{"compound": "C₄H₆Mn₂O₆", "space_group": "P2₁/c", "method": "HSE06", "theoretical lowest direct bandgap [eV]": 4.77}
{"compound": "alpha-sodium vanadium trioxide", "method": "r2SCANh", "theoretical lowest direct bandgap [eV]": 4.62, "expt.": "band gap 3.1 eV (powder, 295 K, diffuse reflectance)"}
{"compound": "CrWO4", "space_group": "Cmmm", "method": "GW (G0W0 from HSE06)", "theoretical lowest direct bandgap [eV]": 2.06, "VBM splitting between the two spin channels [eV]": 2.52, "energy separation between the spin-up and spin-down conduction band minima [eV]": 0.65, "Z factor at the valence band edge": 0.78, "CBM quasiparticle weight Z": 0.78}
{"compound": "CuMgVO₄", "space_group": "Cmcm", "method": "HSE06", "theoretical lowest direct bandgap [eV]": 2.84, "theoretical E_g (with SOC) [eV]": 2.62}
{"compound": "K₇TaAs₄", "space_group": "Pmn2₁", "method": "HSE06", "theoretical lowest direct bandgap [eV]": 1.88, "theoretical E_g (with SOC) [eV]": 1.87, "theoretical direct gap E_g,dir with spin-orbit coupling included [eV]": 1.87, "expt.": "band gap 1.8 eV"}
{"compound": "LaUTiO₆", "space_group": "P3̄1c", "method": "r2SCAN+U", "theoretical lowest direct bandgap [eV]": 2.14, "theoretical E_g (with SOC) [eV]": 1.97}
{"compound": "XeF4", "space_group": "P21/c", "method": "HSE06", "theoretical lowest direct bandgap [eV]": 5.00, "theoretical E_g (with SOC) [eV]": 4.69, "theoretical direct gap E_g,dir with spin-orbit coupling included [eV]": 4.92}
{"compound": "takedaite (tricalcium borate)", "method": "HSE06", "theoretical lowest direct bandgap [eV]": 6.76}
{"compound": "CaSi₃F", "space_group": "P3̄m1", "method": "HSE06", "theoretical lowest direct bandgap [eV]": 2.21}
{"compound": "KDy₂Cl₇", "space_group": "P2₁/c", "method": "HSE06", "remark": "4f levels left out", "theoretical lowest direct bandgap [eV]": 5.85}
{"compound": "CdBeSe₂", "space_group": "Pna2₁", "method": "GW (G0W0 from r2SCAN)", "theoretical lowest direct bandgap [eV]": 3.24, "Z factor at the valence band edge": 0.79, "CBM quasiparticle weight Z": 0.81, "theoretical E_g (with SOC) [eV]": 3.13, "theoretical direct gap E_g,dir with spin-orbit coupling included [eV]": 3.13}
{"compound": "Sr(OH)Br", "space_group": "C2/m", "method": "HSE06", "theoretical lowest direct bandgap [eV]": 5.75, "theoretical E_g (with SOC) [eV]": 5.69}
{"compound": "FeAlW2O8", "space_group": "P-1", "method": "r2SCAN+U", "theoretical lowest direct bandgap [eV]": 1.25, "theoretical E_g (with SOC) [eV]": 1.23}
{"compound": "Ac₂SnAt₂", "space_group": "R3̄m", "method": "HSE06", "theoretical lowest direct bandgap [eV]": 0.83, "theoretical E_g (with SOC) [eV]": 0.46, "theoretical direct gap E_g,dir with spin-orbit coupling included [eV]": 0.70}
{"compound": "bismuth iron oxide (BiFeO₃)", "space_group": "R3̄", "method": "HSE06", "theoretical lowest direct bandgap [eV]": 3.29, "theoretical E_g (with SOC) [eV]": 3.10}
{"compound": "C11H16ClN3O6S2", "space_group": "P-1", "method": "HSE06", "theoretical lowest direct bandgap [eV]": 4.22, "theoretical E_g (with SOC) [eV]": 4.22}